Computed values

Task: estimate the hybrid DFT (HSE06) result for LaBiO4 (C2/c).
Answer: calculated band gap 2.5 eV

Q: What does r²SCAN + spin-orbit coupling give for electrons in MgGaAlTe2Se2 (P1)?
A: The Seebeck coefficient S at T = 300 K and doping concentration 1e+18 cm⁻³ is -392 μV K⁻¹, the Seebeck coefficient S at T = 300 K and doping concentration 1e+19 cm⁻³ is -204 μV K⁻¹, the Seebeck coefficient S at T = 300 K and doping concentration 1e+20 cm⁻³ is -89 μV K⁻¹ and the Seebeck coefficient S at T = 300 K and doping concentration 1e+21 cm⁻³ is -37 μV K⁻¹.

Q: What does DFT (r2SCAN) give for YPtZn (Cmcm)?
A: The nearest-neighbour bond length d(Pt–Zn) is 2.70 Å and the nearest-neighbour bond length d(Y–Pt) is 2.91 Å.

Q: What does hybrid DFT (HSE06) give for Ge on Al's site next to Zr on Al's site in wurtzite AlN (P63mc) (remark: the host may rearrange around Ge_Al–Zr_Al(-2); shallow levels aren't counted)?
A: The lower limit of the stable charge-state range is -2 e.

Task: estimate the r²SCAN with HSE06 band edges result for S on Se's site in Mg6SeS5 (C2/m) (in the growth that favours it most).
Answer: formation energy E_f of the defect with charge +1 for a Fermi level at the top of the valence band -0.11 eV and formation energy E_f of the defect with charge 0 for a Fermi level at the top of the valence band -0.02 eV

Task: estimate the DFT (r2SCAN) result for the 193Ir Mössbauer spectrum of V2RuIr (P21/m).
Answer: Ir IS vs. Ir metal 1.38 mm/s

Task: estimate the r²SCAN+rVV10 result for C14H18N2O3S (P-1).
Answer: average Bader volume of C 9.0 Å3, average Bader volume of H 6.4 Å3, average Bader volume of O 15.7 Å3, average Bader volume of N 13.0 Å3 and average Bader volume of S 30.4 Å3

Task: estimate the r²SCAN+rVV10 result for Cs2KAu3As2 (R-3m).
Answer: hull distance 61 meV atom⁻¹, cohesive energy E_c 3.03 eV per atom, ρ 6.88 g/cm3 and spin-orbit-corrected formation energy per atom -0.514 eV per atom

Q: What does DFT (r2SCAN) give for TiWSi2O8 (Pmm2) (2 + 2 superlattice)?
A: The average bond length from Ti to its 6 closest atoms is 1.990 Å.

Task: estimate the r²SCAN + spin-orbit coupling result for BeGeAsP (Cc) (remark: The undoped crystal's own electrons and holes change the coefficient by 10 μV/K or more up to 10¹⁸ per cm³ at 900 K, and the second set's often at heavier doping and lower temperature too. Those values hang on the gap, and on giving electrons and holes the same relaxation time. r2SCAN usually makes a gap too narrow. HSE06 gives these bands a gap of 1.33 eV).
Answer: intrinsic σ/τ along the most conductive axis at 600 K 0.00088 ×10¹⁸ per Ω m s, intrinsic σ/τ along the most conductive axis at 900 K 0.033 ×10¹⁸ per Ω m s, electrical conductivity divided by relaxation time (undoped, second-best conducting axis, 600 K) 0.00060 ×10¹⁸ per Ω m s, electrical conductivity divided by relaxation time (undoped, second-best conducting axis, 900 K) 0.025 ×10¹⁸ per Ω m s, smallest eigenvalue of the σ/τ tensor at zero doping and 600 K 0.00035 ×10¹⁸ per Ω m s and smallest eigenvalue of the σ/τ tensor at zero doping and 900 K 0.016 ×10¹⁸ per Ω m s

Q: What does r²SCAN+rVV10 give for LiSH·H2O (C2/m)?
A: The K/G is 2.57, the speed of sound (longitudinal) is 5.00 km s⁻¹, the transverse acoustic velocity is 2.53 km s⁻¹, the mean sound speed is 2.84 km s⁻¹, the θ_Debye is 375 K and the minimal lattice thermal conductivity (k_min) is 1.1 W m-1 K-1.

Q: What does DFT (r2SCAN) give for weberite-type Dy3TaO7 (C2221)?
A: The K/G is 1.73, the speed of sound (longitudinal) is 5.56 km s⁻¹, the transverse acoustic velocity is 3.18 km s⁻¹, the mean sound speed is 3.53 km s⁻¹, the θ_Debye is 444 K and the minimal lattice thermal conductivity (k_min) is 1.2 W m-1 K-1.

Q: What does vdW-DF-cx give for the neutral phosphorus vacancy (site 1 of 3) in InAl5P3Sb3 (P3m1) (48-atom cell, from the pure elements) (remark: doubtful: it includes the strain energy of another functional's geometry)?
A: The defect formation enthalpy ΔH_f is 2.7 eV.

Task: estimate the DFT (r2SCAN) result for the (010) surface of Pb3SeTe2 (C2/c) (13.4 Å film).
Answer: surface electron affinity (EA) 3.7 eV

Task: estimate the r²SCAN+rVV10 result for a film of body-centered cubic Mo (110) on CrVO4-type InVO4 (001).
Answer: d_min (film–substrate) 2.12 Å and dipole potential step across the interface 0.74 eV

Q: What does DFT (r2SCAN) give for YRhBi (P-62m)?
A: The C11 is 169 GPa, the C12 is 85.4 GPa, the C13 is 76.0 GPa, the C33 is 139 GPa and the C44 is 51.2 GPa.

Measurements on Mg2Ge (Fm-3m) find a thermal conductivity of 0.1 W/(cm K) (298 K, modulated Angström method) and a thermal conductivity of 13 W/(m K) (298 K, undoped).
Q: What does DFT (r2SCAN) give for antifluorite Mg2Ge (Fm-3m)?
A: The lattice thermal conductivity along the a axis at 300 K from the Boltzmann transport equation with r2SCAN is 10.11 W m-1 K-1, the lattice thermal conductivity along the b axis at 300 K (BTE, r2SCAN) is 10.11 W m-1 K-1, the lattice thermal conductivity along [001] at 300 K obtained by solving the BTE with r2SCAN force constants is 10.11 W m-1 K-1, the phonon mean free path at which the normalized cumulative κ_L reaches 0.5 (BTE with r2SCAN, T = 300 K) is 14.6 nm, the directionally averaged lattice thermal conductivity κ_l at 300 K for a monoisotopic composition (Peierls–Boltzmann equation, r2SCAN) is 10.84 W m-1 K-1 and the four-phonon contribution to the total scattering rate of heat-carrying phonons at 300 K (BTE, r2SCAN) is 7.9 %.

Q: What does DFT (r2SCAN) give for HfTa3C4 (Pm-3m)?
A: The 1D u_rms(Hf) at 0 K is 0.025 Å, the 1D u_rms(Ta) at 0 K is 0.027 Å and the 1D u_rms(C) at 0 K is 0.050 Å.

Q: What does RPBE give for CePO4 (P21/c)?
A: The total magnetic moment per atom is 0.2 Bohr magnetons per atom.

Q: What does r²SCAN with HSE06 band edges give for interstitial oxygen in β-B2O3 (in the growth that favours it most)?
A: The defect formation energy E^f for a mid-gap Fermi level is 3.00 eV.

Task: estimate the DFT (r2SCAN) result for YAu5 (F-43m).
Answer: DOS at the Fermi level 0.49 per eV per atom

Task: estimate the r²SCAN+rVV10 result for AuHg3Br (R-3m).
Answer: reflectivity at 450 nm 47 %, reflectivity at 550 nm 38 %, reflectivity at 633 nm 37 % and reflectivity at 650 nm 37 %

Measurements on Si0.2Ge0.8 (hexagonal (lonsdaleite, 2H) random alloy, P63/mmc) find a band gap of 0.57 eV (nanostructure, 4 K, photoluminescence).
Q: What does hybrid DFT (HSE06) give for SiGe4 (R-3m) (at 1.5 GPa)?
A: The calculated minimum direct energy gap is 1.089 eV.

As measured, Cu2As2O7 (C2/c) has a Néel temperature of 10 K (roughly, from the magnetic susceptibility, on a single crystal).
Q: What does r²SCAN+U give for Cu2As2O7 (C2/m)?
A: The Neel temperature is 33 K, the mean-field transition temperature T_MF is 56 K, the T_CW is -52 K, the spin-wave bandwidth is 29 meV, the maximum spin-wave velocity is 11 km s⁻¹ and the minimum spin-wave velocity is 5.7 km s⁻¹.